DFT results

ScInO3 (P63/mmc) was studied in r2SCAN meta-GGA, where its shear modulus equals 65.0 GPa, its Young's modulus equals 173 GPa, its Poisson ratio equals 0.33, its density equals 5.39 g/cm³, its hydrostatic bulk modulus equals 169 GPa and its universal anisotropy index equals 0.38.
Within r2SCAN meta-GGA, Na8P8O24·6H2O (No. 2) is found to have a mean electron mass of 0.61 m_e.
a (001)-oriented Ag1 Cl3 Cs2 surface (No. 62) (outermost layer Cs, subsurface Cl) was studied in r²SCAN+rVV10, where its filled surface states above valence top equals 0.27 eV and its tensile surface stress averaged over directions equals -0.1 N/m.
FeOCl-type ZrNI was studied in r²SCAN with spin–orbit coupling, where its valence spin splitting equals 0.00 meV, its valence spin splitting coefficient α equals 0.00 eV Å, its conduction spin splitting equals 0.00 meV and its conduction spin splitting coefficient α equals 0.00 eV Å.
As measured, CdO (Fm-3m) has a volume of 12.95 Å³/atom (diffraction). Within DFT (PBEsol), wurtzite CdO (P63mc) is found to have a volume of 16 Å³/atom.
Within r2SCAN meta-GGA, C2 Cl1 La2 (No. 15) is found to have a permittivity at 633 nm (ε1) of 3.3 and a permittivity at 633 nm (ε2) of 8.9.
In3 Zr1 (No. 139) ((001) in-plane biaxial strain of +2.4%) was studied in HSE06 hybrid DFT, where its volume equals 23 Å³/atom.
Within r2SCAN meta-GGA, Al1 Au3 Mg2 (No. 65) is found to have a wavelength (dip in reflectance) of 740 nm and a reflectance (dip in reflectance) of 79 %.
Within r²SCAN+rVV10, KCmSiSe4 (No. 4) is found to have a field gradient Vzz (K) of 0.86 ×10²¹ V/m², a field gradient's asymmetry (K) of 0.37, a quadrupole coupling size (K) of 1.26 MHz, a highest NQR line (K) of 0.643 MHz, a field gradient Vzz (Si) of -0.85 ×10²¹ V/m² and a field gradient's asymmetry (Si) of 0.54.
Within r2SCAN meta-GGA, Ge2 Pt1 Rh1 (No. 26) is found to have an electrons per atom (filled shells, Ge 4p) of 2.6 and a band centre from the Fermi level (filled shells, Ge 4p) of -4.20 eV.
Within r²SCAN+rVV10, C19H14Cl2N2O (No. 2) is found to have an electron mass (at 13° from b) of 4.3 m_e, an electron mass (at 6° from [1−11]) of 12 m_e and an electron mass (at 16° from [10−1]) of 26 m_e.
TaNb2O5 (P21/m) was studied in r2SCAN meta-GGA, where its energy of formation equals -2.7 eV/atom.
Cs2 I4 Se1 (No. 139) was studied in r²SCAN+D3(BJ), where its calculated smallest direct gap equals 1.800 eV.
Within r2SCAN meta-GGA, Ca1 Ga2 P2 (No. 194) (300 K) is found to have a frequency below which heat is carried in 100 nm grains (50%) of 96 cm-1 and a frequency below which heat is carried in 100 nm grains (90%) of 192 cm-1.
a-Al-La-O (cation ratio Al:La = 65:35) was studied in r²SCAN+rVV10 (remark: a learned potential made the glass), where its density equals 4.607 g/cm³, its Young's modulus equals 110.510 GPa, its mean coordination of the cations equals 5.404, its mean bond length equals 2.143 Å and its formation energy equals -3.444 eV/atom.
Rb3RhO2 (P41212) was studied in HSE06 hybrid DFT, where its calculated band gap equals 3.0 eV.
La1 Rh2 Zn3 (No. 191) was studied in r2SCAN meta-GGA, where its field gradient Vzz (La) equals 24.8 ×10²¹ V/m², its field gradient's asymmetry (La) equals 0.00, its quadrupole coupling size (La) equals 123 MHz, its highest NQR line (La) equals 26.5 MHz, its field gradient Vzz (Rh) equals 2.30 ×10²¹ V/m² and its field gradient's asymmetry (Rh) equals 0.00.
Within SG4, I6 Po1 Rb2 (No. 87) is found to have a mean electron mass of 0.47 m_e.
pentlandite-type Co8FeS8 was studied in r2SCAN meta-GGA, where its states at the Fermi level per eV per atom of its element (Co 3d) equals 0.57, its states at the Fermi level per eV per atom of its element (Fe 3d) equals 0.072 and its states at the Fermi level per eV per atom of its element (S 3p) equals 0.095.
Ag1 Sc2 Y1 (No. 62) was studied in r2SCAN meta-GGA, where its field gradient Vzz (Ag) equals 9.85 ×10²¹ V/m² and its field gradient's asymmetry (Ag) equals 0.55.
a (001)-oriented Cu1 Dy1 Eu1 S3 surface (No. 62) (outermost layer a half-occupied layer of Eu, subsurface S, from the bulk band edges) was studied in HSE06 hybrid DFT (remark: 4f levels left out), where its surface electron affinity equals 1.9 eV.
Within HSE06 with spin–orbit coupling, conduction-band electrons in F1 La1 Te1 (No. 194) is found to have a highest power factor over relaxation time (with a coefficient of at least 100 microvolt per K, 900 K) of 12 ×10¹⁰ W/(m K² s).
Within HSE06 with spin–orbit coupling, p-type transport in Hf1 O3 Sn1 (No. 148) is found to have a highest power factor over relaxation time (300 K) of 3.0 ×10¹⁰ W/(m K² s), a highest power factor over relaxation time (600 K) of 8.1 ×10¹⁰ W/(m K² s) and a highest power factor over relaxation time (900 K) of 14 ×10¹⁰ W/(m K² s).
Ba6 Co7 F26 (No. 8) was studied in r²SCAN+U, where its mean Bader basin volume (Ba) equals 23.1 Å³, its mean Bader basin volume (Co) equals 9.0 Å³ and its mean Bader basin volume (F) equals 13.5 Å³.